scheelite-type BaMoO4: calculated and measured properties

### Static dielectric constant
| source | value | notes |
|---|---|---|
| BLYP | 10.6 | calculated |
| DFT-PBE | 9.991 | calculated |
| r2SCANh | 9.2 | calculated |
| r2SCAN+D3 | 9.29 | calculated |
| HSEsol | 9.39 | calculated |
| DFT-HSE06 | 9.88 | calculated |
| B3LYP | 9.7 | calculated |
| r2SCAN0 | 8.98 | calculated |
| DFT-PBEsol | 10.1 | calculated |
| HSE06+D3 | 9.3 | calculated |
| r2SCAN+D4 | 9.32 | calculated |
| DFT (LDA) | 9.66 | calculated |
| DFT-r2SCAN | 9.426 | calculated |
| PBE0 | 9.76 | calculated |
| expt. | 8.6 | polycrystal, microwave dielectric measurement |
| expt. | 9.84 | microwave dielectric measurement |
| expt. | 9.3 | ceramic, microwave frequency |

### Debye temperature
| source | value | notes |
|---|---|---|
| DFT-r2SCAN | 299 K | calculated |
| DFT-PBEsol | 294.1 K | calculated |
| PET-OMAD-S (machine-learned potential) | 286.9 K | calculated |
| expt. | 295 K | calorimetric, relaxation calorimetry at very low temperatures |

### Heat capacity at 300 K
| source | value | notes |
|---|---|---|
| DFT-r2SCAN | 117.4 J/(K mol BaMoO4) | calculated |
| r2SCAN+U, quasi-harmonic to first order, at constant pressure, with the electrons' part, if any | 117.6 J/(K mol BaMoO4) | calculated |
| DFT-PBEsol | 118.2 J/(K mol BaMoO4) | calculated |
| PET-OMAD-S (machine-learned potential) | 119.2 J/(K mol BaMoO4) | calculated |
| PBEsol, quasi-harmonic to first order, at constant pressure, with the electrons' part, if any | 118.2 J/(K mol BaMoO4) | calculated |
| first-order quasi-harmonic phonons in HSE06 (with r2SCAN's k-mesh correction) | 117 J/(K mol BaMoO4) | calculated |
| expt. | 114.7 J/(mol K) | heat capacity, 298 K |
| expt. | 118.4 J/(mol K) | heat capacity, 298.15 K, low-temperature calorimetry |